With vdW-DF2, we obtain for CoCu$_5$ (Cmmm, no. 65) a magnetization M of 0.21 μ_B/atom. Calculations on K$_2$O$_4$OsRb (I-4m2, no. 119) with r²SCAN yield a formation energy relative to the convex hull of 11 meV/atom, a crystal binding energy relative to isolated atoms of 4.26 eV per atom, a density of 4.67 g/cm^3 and a formation energy per atom including spin-orbit coupling of -1.518 eV per atom. Calculations on the (10-10) surface plane of Co$_5$Ni (P-62m, no. 189) (11.1 Å film) with r²SCAN yield a DOS within ~0.2 eV of E$_F$ of 0.789 states/eV per atom, a spin polarisation in the vicinity of the Fermi level of -62.92 % and a maximum spin magnetic moment on a single atom of 2.120 μB. With r²SCAN, we obtain for AsCuMg (Pnma, no. 62) a r2SCAN-BTE κ$_l$ ∥ a at 300 K of 1.11 W/m·K, a κ$_L$ along b at 300 K (r2SCAN, phonon BTE) of 1.25 W/m·K, a lattice contribution to the c-axis thermal conductivity at 300 K from Boltzmann transport theory at the r2SCAN level of 1.17 W/m·K, a Λ at κ$_{cum}$/κ$_L$ = 0.5 (r2SCAN phonon BTE, 300 K) of 16.2 nm, a κ$_L$ (avg., isotopically pure, 300 K, r2SCAN-BTE) of 1.18 W/m·K and a 4-phonon to total scattering rate ratio for heat-carrying modes (phonon BTE, r2SCAN, 300 K) of 16.0 %. With r2SCAN+rVV10, we obtain for BaCdSe$_4$Si (Ama2, no. 40) a VB1–VB2 splitting of 0.03 eV. With r²SCAN, we obtain for CrIrPd$_2$ (P4/mmm, no. 123) a total DOS at the Fermi energy calculated with SOC of 1.03 per eV per atom. With r2SCAN + spin-orbit coupling, we obtain for n-type carriers in ordered Hg$_{0.5}$Cd$_{0.5}$Te (I-42d, no. 122) (remark: The undoped crystal's own electrons and holes change the coefficient by 10 μV/K or more up to 10¹⁸ per cm³ at 600 K and up to 10¹⁸ at 900 K, and the second set's often at heavier doping and lower temperature too. Those values hang on the gap, and on giving electrons and holes the same relaxation time. r2SCAN usually makes a gap too narrow. HSE06 gives these bands a gap of 0.48 eV) an absolute Seebeck coefficient S(T = 900 K) at doping level N = 1e+18 cm⁻³ of -98 μV/K and an absolute Seebeck coefficient S(T = 900 K) at doping level N = 1e+19 cm⁻³ of -106 μV/K. With r2SCAN+rVV10, we obtain for Ca5CdSe6 (C2/m) a VB1–VB2 splitting of 0.00 eV. With PBE+D3, we obtain for C54 Si$_2$Ti a formation energy of -0.68 eV per atom. Measurements on Si2Ti (Fddd) find a formation enthalpy of -170.9 kJ/mol, or -0.5904 eV/atom (powder, high-temperature calorimetry). With r²SCAN, we obtain for TiNbW2Al12 (Pmmm) (+1.5% uniaxial strain along [100]) a theoretical band gap of 0.00 eV. Calculations on Cd on Ga's site in AgCd2GaSe4 (I-42m) with r2SCAN+rVV10 with HSE06 band edges yield a number of unpaired electrons in the 0 charge state of 1 and a number of unpaired electrons in the -1 charge state of 0.00. Calculations on HfNb2Fe (Cmcm) with r²SCAN yield a magnetization M of 0.14 μ_B/atom. With HSE, we obtain for Ca7ZnSn16O40 (Fmm2) a magnetization M of 0.00 μ_B/atom. With r²SCAN, we obtain for MoPt2-type Pt$_2$W (at 300 K) a median speed of the phonons responsible for heat conduction along the easiest heat-flow direction of 1.4 km/s and a τ$_{median}$ of heat carriers along the axis of largest κ of 15 ps. Calculations on BaEu$_2$O$_5$Pt (P-4b2, no. 117) with HSE yield a high-frequency dielectric constant of 5.13, a RI of 2.26, a birefringence δ of 0.062, a reflectance in the transparent region below the gap of 0.150 and an electronic contribution to the polarizability of 18.3 Å³ per formula unit. Calculations on Br$_6$CdLi$_2$Sn (R3, no. 146) with r2SCAN+rVV10 yield a m$_e$* of 1.10 m_0.